r2SCAN meta-GGA run on Pd7InAs2 (space group I4/mmm) finished: absorption of a small sphere in water (400 to 700 nm) = 20 μm²/μm³, absorption of a small sphere in water (700 to 1350 nm) = 4.2 μm²/μm³
r2SCAN meta-GGA run on ZrAgZn (space group P63/mmc) finished: states at the Fermi level = 0.46 per eV per atom
GFN1-xTB (tight binding) run on ordered Ge0.5Si0.5C (space group R3m) finished: volume = 12.2 Å³/atom
HSE06 hybrid DFT run on KInP2S7 (space group C2), at 1 gigapascals finished: volume = 24.9 Å³/atom [observed: KInP2S7 (C2) at ambient pressure: volume 24.74 Å³/atom (diffraction)]
TASK run on Al2S2ClBr (space group Cm) (remark: doubtful) finished: hole mass (harmonic mean over directions) = 1.333 m_e
rVV10 run on P4O2S2TeSe (space group Cm) finished: electron effective mass = 0.22 m_e
r2SCAN+rVV10 run on Sr2InN (space group Cmcm) finished: bulk modulus = 41 GPa
r2SCAN meta-GGA run on LaIr2Zn9 (space group I41/amd) finished: width of hyperbolic range = 0.00 eV, mean interband ε2 from 800 to 2500 nm = 46
r2SCAN+rVV10 run on Tl2MgCdBr6 (space group R-3) finished: distance to the next valence band = 0.00 eV
HSE06 hybrid DFT run on Cd2PdBr8 (space group C2/m) finished: theoretical least direct gap = 1.74 eV, theoretical band gap with spin-orbit coupling = 1.49 eV, theoretical least direct gap with spin-orbit coupling = 1.63 eV
r2SCAN meta-GGA run on triclinic SmBO3(100), top layer O, then O and Sm, from the bulk band edges (remark: 4f levels left out) finished: surface electron affinity = 0.47 eV
r2SCAN meta-GGA run on Tb5O4F7(151) (space group Aem2) (remark: perhaps lowered by a distortion) finished: surface energy = 0.92 J/m2